formula & symmetry & system & method & remark & result & measured \\
\hline
Sn2SeS & R3m & - & HSE06 & - & calculated least direct gap 0.38 eV & - \\
rhombohedral PbGaBr3 & R3c, No. 161 & - & r2SCAN & - & volume 36.6 Å³ per atom & - \\
quartz (SiO2) & P3121, No. 152 & - & PBEsol & - & lowest optical phonon at the zone centre (negative if imaginary) 121.6 cm⁻¹; mean lattice thermal conductivity at 300 K 5.157 W/(m K); lattice thermal conductivity across the c axis at 300 K 4.058 W/(m K); mean lattice thermal conductivity at 300 K with a single isotope of each element 5.168 W/(m K) & thermal conductivity 7.1 W/(m K) (quartz, approximate value for the rock-forming mineral), thermal conductivity 6 W/(m K) (low quartz, single crystal, in the basal plane, 298 K) \\
Se in 4 µm of silicon, doped to 1e15 cm⁻³ & - & - & VASP (PBE, one k-point) & - & first level above the valence edge 0.368 eV; last level's depth under the conduction edge 0.452 eV; log10 of the dark current -16.7 A/cm² & - \\
tetragonal SnSi3 & P-4m2, No. 115 & - & LDA & doubtful: the gap is so narrow that the bands may be crossed or inverted & calculated band gap 0.07 eV & - \\
InGaSe2 & R3m & sheet, 3 layers & PBE+D3(BJ) & - & cleavage energy 0.32 J/m² & - \\
infinite-layer BaCuO2 & - & - & r2SCAN & - & formation energy -1.80 eV per atom & - \\
ZnReCl6 & Fm-3m & - & r2SCAN & - & magnetic moment 0.00 μB per atom & - \\
fcc Ir & Fm-3m & - & WC & - & density of states within about 0.2 eV of the Fermi level 0.913 states/eV per atom; mean Fermi velocity 7.900 10⁵ m/s & - \\
Cu2GaAlTe4 & I-42m & - & HSE06 & - & calculated least direct gap 1.17 eV & Cu2GaAlTe4 (alloy, I-42d): band gap 1.45 eV (nanostructure) \\
triclinic Li3TcO5 & P-1, No. 2 & - & r2SCAN+rVV10 & - & density 3.38 g/cm³; cohesive energy 4.77 eV/atom & - \\
orthorhombic TaMoC & P21212, No. 18 & - & r2SCAN & - & bulk modulus 297 GPa & - \\
orthorhombic CsSnBi & Imm2, No. 44 & - & PBE0 & - & magnetic moment 0.00 μB per atom & - \\
hexagonal CsPd3Pb5 & P6/mmm, No. 191 & NM calculation & r2SCAN+rVV10 & - & density 9.80 g/cm³; cohesive energy 3.54 eV/atom; states at Fermi level 0.74 per eV per atom & - \\
cubic K3TlCl4 & Pm-3m, No. 221 & - & an optimally tuned hybrid (PBE-based, with a spin-orbit correction) & - & calculated excess of the least direct gap over the band gap, by the optimally tuned hybrid 0.00 eV & - \\
beta-SnSe & - & - & r2SCAN+rVV10 & - & magnetic moment 0.00 μB per atom & - \\